Computed values

Task: estimate the r²SCAN+rVV10 result for Cs3Rb3Au2(N3)4 (C2/m) (gap: HSE06, wavelength: 589, thickness: 500).
Answer: calculated E_P at the smallest direct gap 0.00 eV

Task: estimate the DFT-r2SCAN result for BaY2H6 (I4/mmm).
Answer: mass per unit volume 4.25 g/cm^3, energy above the convex hull of competing phases 72 meV per atom, cohesive energy per atom 3.37 eV atom⁻¹ and electronic DOS g(E_F) 0.28 per eV per atom

Task: estimate the r²SCAN+U+rVV10 result for cobalt oxyhydroxide (CoO(OH)) (Cmc2_1).
Answer: V/N 7.8 Å³ per atom
Measurements on CoO(OH) (P63/mmc) find a volume of 7.77 Å³/atom (diffraction).

Q: What does a learned potential, which relaxed it where DFT didn't give for BaMn2N2 (I4/mmm)?
A: The volume after relaxation with a machine-learning potential only is 13.90 Å³ per atom, the formation energy of the structure optimised solely with a machine-learnt potential is -0.423 eV atom⁻¹ and the ML-potential energy above competing phases at the potential's own optimised structure is 94 meV per atom.

Q: What does DFT-r2SCAN give for TaSi2P4 (R3m)?
A: The ΔE_f is -0.37 eV atom⁻¹.

Q: What does r²SCAN+rVV10 give for Zr2As4O13F2 (C2)?
A: The magnetic moment per atom is 0.00 μB per atom.

Task: estimate the DFT-PBEsol result for HfSiC2 (P3m1) (+1% uniaxial strain along [1-100]).
Answer: lattice constant a 3.386 Å, c 5.300 Å, mass per unit volume 7.318 g/cm^3, mean nearest-neighbor separation 1.948 Å, shortest C–neighbor distance in the first coordination shell 1.853 Å and longest center-to-vertex distance in the C coordination polyhedron 2.228 Å

Q: What does DFT-r2SCAN give for K2ClBr (C2/m) (+6.75% shear strain between [100] and [010])?
A: The hole effective mass (harmonic mean over directions) is 1.708 m0, the energy difference ΔE with respect to the unstrained lattice is 7.911 meV per atom and the shear stress τ is 1.122 GPa.

Q: What does r²SCAN+rVV10 give for CsRbPd2F6 (P6_3/mmc)?
A: The V/N is 16.9 Å³ per atom.

Task: estimate the DFT (LDA) result for GaBP2 (P3m1).
Answer: min. optical phonon freq. at Γ (imag. as negative) 111.5 1/cm

Task: estimate the DFT-PBEsol result for Pt (Fm-3m).
Answer: V/N 15.0 Å³ per atom
Measurements on it find a volume of 15.08 Å³/atom (diffraction).

Task: estimate the r²SCAN+rVV10 result for MnGeTe2 (R-3m).
Answer: mass per unit volume 6.27 g/cm^3 and cohesive energy per atom 3.39 eV atom⁻¹

Task: estimate the DFT-PBE result for copper thiochromite (CuCr2S4) (Cm).
Answer: magnetic moment per atom 0.71 μB per atom
In the lab, CuCr2S4 (Fd-3m) shows a net moment of 0.714 μB/atom.

Q: What does r²SCAN+rVV10 give for Cs2BeCrBr6 (P2_1/m)?
A: The V/N is 33.8 Å³ per atom.

Task: estimate the r²SCAN+rVV10 result for ScZr2Po4Te2 (C2/m).
Answer: V/N 32.2 Å³ per atom

Task: estimate the r²SCAN+rVV10 result for CrPSe3 (P2_1/m).
Answer: ΔE_f -0.45 eV atom⁻¹

Task: estimate the HSE06@PBE result for rutile ZnF2 (P42/mnm).
Answer: calculated lowest direct bandgap 6.117 eV
Experiment gives ZnF2 (P42/mnm) a band gap of 7.0 eV.

Task: estimate the DFT-r2SCAN result for Cs4WO5 (C2).
Answer: mass per unit volume 5.58 g/cm^3, energy above the convex hull of competing phases 12 meV per atom and cohesive energy per atom 4.56 eV atom⁻¹

Task: estimate the PET-OMAD-S (machine-learned potential) result for Ca3Pb (Pm-3m).
Answer: ΔE_f -0.42 eV atom⁻¹

Q: What does DFT-HSE06 give for RbYBeS3 (Cmcm)?
A: The calculated E_g is 3.54 eV.

Q: What does DFT-r2SCAN give for Sc3NiCuSi (P21/m) (no spin)?
A: The ΔE_f is -0.54 eV atom⁻¹.

Q: What does DFT-r2SCAN give for WMoN2 (Imm2)?
A: The V/N is 10.1 Å³ per atom.

Task: estimate the DFT-PBE result for LuPt3B2 (P6/mmm).
Answer: mass per unit volume 15.37 g/cm^3, energy above the convex hull of competing phases 229 meV per atom, cohesive energy per atom 6.06 eV atom⁻¹ and electronic DOS g(E_F) 0.61 per eV per atom

Q: What does PBE+rVV10L give for YGa2 (P6/mmm)?
A: The V/N is 20.8 Å³ per atom.
Measurements on it find a volume of 21.10 Å³/atom (diffraction).

Task: estimate the SevenNet-0 (machine-learned potential) result for Ti4V2CN (P-3m1) (remark: doubtful: the cell is unstable against strain in DFT).
Answer: compression modulus 154 GPa

Task: estimate the r²SCAN+U result for colquiriite-type LiSrCrF6.
Answer: calculated lowest direct bandgap 4.25 eV

Q: What does DFT-r2SCAN give for hafnium titanate (HfTiO4) (P2/c)?
A: The electronic dielectric constant is 5.39, the frequency of the lowest Γ-point optical mode is 96 1/cm, the highest phonon frequency at Γ with the non-analytical term correction is 817 1/cm and the average frequency of the IR-active modes is 148 1/cm.

Task: estimate the r²SCAN+rVV10, from the Fermi surface result for Sr2Pr5Pt7 (Pnma).
Answer: average plasma frequency 2.52 eV

Task: estimate the r²SCAN+D3(BJ)-ATM result for Nb3AsP2 (C2).
Answer: calculated energy gap between occupied and unoccupied states 0.000 eV

Task: estimate the DFT-PBE result for CaYPd (Pnma).
Answer: magnetic moment per atom 0.00 μB per atom

Task: estimate the r²SCAN+rVV10 result for the (101) surface of BiTh2N2 (I4/mmm).
Answer: specific surface energy 1.14 J m-2

Q: What does DFT-PBE give for the (11-20) surface of trigonal barium disilicide (P-3m1) (10.2 Å thick film)?
A: The work function Φ is 3.04 eV.